## alpha-PbO2-type germanium(IV) oxide
r²SCAN results
electronic dielectric constant: 4.11
lowest optical phonon frequency: 199 cm-1
highest optical phonon frequency for q → 0 including the nonanalytic term: 821 cm-1
width of the negative-permittivity region between 770 and 1250 cm⁻¹: 21 cm-1
measured: GeO2 (P42/mnm): electronic permittivity = 4.1 (in the basal plane)

## orthorhombic Gd3NF6 (space group Imm2, #44)
r²SCAN results
remark: the magnetic order is undecided
magnetic moment per atom: 0.70 μB per atom

## hexagonal RuAg (space group P-6m2, #187)
PBEsol results
formation energy per atom: 0.58 eV atom⁻¹

## hexagonal LiRbSiF6 (space group P6_3mc, #186)
r²SCAN results
magnetic moment per atom: 0.00 μB per atom

## tetragonal Ti3Ca4O10 (space group I4/mmm, #139)
PBE results
magnetic moment per atom: 0.00 μB per atom

## LiSr3SbO6 (space group R-3c)
r²SCAN results
remark: without LO-TO splitting
maximum zone-center phonon frequency (no LO-TO splitting): 672 cm-1

## YSeS (space group P4/nmm), wavelength: 633, thickness: 10
PBE results
lowest principal plasma energy: 0.97 eV
width of the transparency window above the lowest plasmon: 0.00 eV
R(633 nm): 58 %
plasmonic figure of merit −ε′/ε″ at 633 nm: 0.00
CIELAB lightness: 65
CIELAB red–green component: 20

## cubic Be5Pd (space group F-43m, #216)
r²SCAN results
shear modulus G: 142 GPa
elastic modulus: 325 GPa

## cubic Ni3CdS4 (space group Pm-3n, #223)
HSE06 results
calculated E_gap: 0.00 eV

## ZrSSe, sheet, -1.6% biaxial strain in its plane
HSE06@PBE results
calculated E_gap: 1.27 eV

## trigonal MgSr2BaSi2O8 (space group P-3m1, #164)
HSE06 results
mean atomic volume: 13.1 Å3/atom

## 1T-stannic sulfide, free-standing 2D crystal, 2L
HSE06@PBE results
surface ionization potential (IP): 7.28 eV
measured: SnS2 (P-3m1): surface ionisation energy = 6.44 eV (single crystal, 300 K, slight surface contamination, possible band bending, XPS)